Calculations on Ca$_3$Ir$_2$Sn$_2$ (space group #57) with r²SCAN+rVV10 yield a shear modulus μ of 35 GPa and a Young's modulus of elasticity of 90 GPa. With r2SCAN meta-GGA, we obtain for manganese thiochromite (space group #12) a shear modulus μ of 45.3 GPa, a Young's modulus of elasticity of 112 GPa, a transverse contraction ratio of 0.24, a density of 3.91 g/cm3, a bulk modulus of 70.0 GPa and a universal elastic anisotropy index of 0.33. With r2SCAN meta-GGA, we obtain for h-yttrium manganite (space group #185) a shear modulus μ of 77 GPa and a Young's modulus of elasticity of 201 GPa. Calculations on Ni$_2$O$_5$Zn (space group #12) with r2SCAN meta-GGA yield a shear modulus μ of 31 GPa and a Young's modulus of elasticity of 84 GPa. With r2SCAN meta-GGA, we obtain for CGaHfSc$_2$ (space group #123) a shear modulus μ of 100 GPa, a Young's modulus of elasticity of 237 GPa, a transverse contraction ratio of 0.18, a density of 6.63 g/cm3, a bulk modulus of 123 GPa and a universal elastic anisotropy index of 0.17. With r²SCAN+rVV10, we obtain for AlPSeZn (space group #29) a shear modulus μ of 39 GPa and a Young's modulus of elasticity of 99 GPa. Calculations on Cu$_2$TeY$_5$ (space group #140) with r2SCAN meta-GGA yield a shear modulus μ of 27.6 GPa, a Young's modulus of elasticity of 71.9 GPa, a transverse contraction ratio of 0.30, a density of 5.71 g/cm3, a bulk modulus of 60.4 GPa and a universal elastic anisotropy index of 0.47. With r2SCAN meta-GGA, we obtain for FO$_5$Pr$_2$Sb (space group #14) a shear modulus μ of 64.9 GPa, a Young's modulus of elasticity of 171 GPa, a transverse contraction ratio of 0.32, a density of 7.04 g/cm3, a bulk modulus of 153 GPa and a universal elastic anisotropy index of 0.51. With r2SCAN meta-GGA, we obtain for TaZn$_3$ (space group #221) a shear modulus μ of 83.4 GPa, a Young's modulus of elasticity of 210 GPa, a transverse contraction ratio of 0.26, a density of 10.7 g/cm3, a bulk modulus of 146 GPa and a universal elastic anisotropy index of 0.35. With r2SCAN meta-GGA, we obtain for Pt$_8$Sn (space group #139) a shear modulus μ of 57.3 GPa, a Young's modulus of elasticity of 160 GPa, a transverse contraction ratio of 0.39, a density of 19.7 g/cm3, a bulk modulus of 252 GPa and a universal elastic anisotropy index of 0.47. With r2SCAN meta-GGA, we obtain for AlAs$_2$Ni$_7$ (space group #139) a shear modulus μ of 72 GPa and a Young's modulus of elasticity of 190 GPa. With r²SCAN+U, we obtain for AlFeK$_2$Mn$_4$O$_{12}$ (space group #12) a shear modulus μ of 39 GPa and a Young's modulus of elasticity of 97 GPa. Calculations on Ba$_6$MnNb$_4$O$_{18}$ (space group #166) with r2SCAN meta-GGA yield a shear modulus μ of 68 GPa and a Young's modulus of elasticity of 174 GPa. Calculations on Fe$_2$Pt$_2$Rh (space group #12) with r2SCAN meta-GGA yield a shear modulus μ of 72.0 GPa, a Young's modulus of elasticity of 195 GPa, a transverse contraction ratio of 0.35, a density of 14.3 g/cm3, a bulk modulus of 222 GPa and a universal elastic anisotropy index of 2.0. With r2SCAN meta-GGA, we obtain for IrLaSi$_3$ (space group #107) a shear modulus μ of 72.3 GPa, a Young's modulus of elasticity of 183 GPa, a transverse contraction ratio of 0.26, a density of 7.60 g/cm3, a bulk modulus of 129 GPa and a universal elastic anisotropy index of 0.02. Calculations on face-centered cubic silver with r2SCAN meta-GGA yield a shear modulus μ of 29.2 GPa, a Young's modulus of elasticity of 80.1 GPa, a transverse contraction ratio of 0.37, a density of 10.4 g/cm3, a bulk modulus of 103 GPa and a universal elastic anisotropy index of 1.5. As measured, Ag (Fm-3m) has a shear modulus of 29 GPa (polycrystal, cast block, average over directions, torsion), a Young's modulus of 80 GPa (fcc, 293 K), a Poisson's ratio of 0.37 (fcc), a density of 10.5 g/cm³ (bulk) and a bulk modulus of 100.7 GPa (298 K, isothermal). Calculations on Mg2GaVO6 (space group R3) with r2SCAN meta-GGA yield a shear modulus μ of 36.0 GPa, a Young's modulus of elasticity of 96.7 GPa, a transverse contraction ratio of 0.34, a density of 4.42 g/cm3, a bulk modulus of 98.8 GPa and a universal elastic anisotropy index of 34. Calculations on AlGeNi$_4$Zn$_2$ (space group #123) with r2SCAN meta-GGA yield a shear modulus μ of 50 GPa and a Young's modulus of elasticity of 138 GPa. With r2SCAN meta-GGA, we obtain for B$_5$Ir$_2$PtW$_2$ (space group #44) a shear modulus μ of 163 GPa, a Young's modulus of elasticity of 416 GPa, a transverse contraction ratio of 0.27, a density of 15.4 g/cm3, a bulk modulus of 305 GPa and a universal elastic anisotropy index of 0.07. Calculations on AgPt$_4$Zn$_5$ (space group #123) with r2SCAN meta-GGA yield a shear modulus μ of 60.8 GPa, a Young's modulus of elasticity of 162 GPa, a transverse contraction ratio of 0.34, a density of 13.9 g/cm3, a bulk modulus of 164 GPa and a universal elastic anisotropy index of 0.72. With r2SCAN meta-GGA, we obtain for zinc diphosphide (space group #33) a shear modulus μ of 47.6 GPa, a Young's modulus of elasticity of 118 GPa, a transverse contraction ratio of 0.24, a density of 3.58 g/cm3, a bulk modulus of 77.1 GPa and a universal elastic anisotropy index of 0.22. When ZnP2 (P41212) is measured, the shear modulus is 39.3 GPa (single crystal, ultrasonic velocities). When ZnP2 (P43212) is measured, the bulk modulus is 62.91 GPa (listed as experimental). When ZnP2 (phase not stated) is measured, the density is 3.51 g/cm³. Calculations on Al$_9$BaFe$_2$ (space group #191) with r2SCAN meta-GGA yield a shear modulus μ of 49 GPa. Calculations on CuRu$_2$Sc$_3$ (space group #123) with r2SCAN meta-GGA yield a shear modulus μ of 55.4 GPa, a Young's modulus of elasticity of 145 GPa, a transverse contraction ratio of 0.31, a density of 6.70 g/cm3, a bulk modulus of 126 GPa and a universal elastic anisotropy index of 0.18. Calculations on La3MnAl3Si2 (space group P-62m) with r2SCAN meta-GGA yield a shear modulus μ of 48.2 GPa, a Young's modulus of elasticity of 118 GPa, a transverse contraction ratio of 0.23, a density of 5.03 g/cm3, a bulk modulus of 70.5 GPa and a universal elastic anisotropy index of 1.0.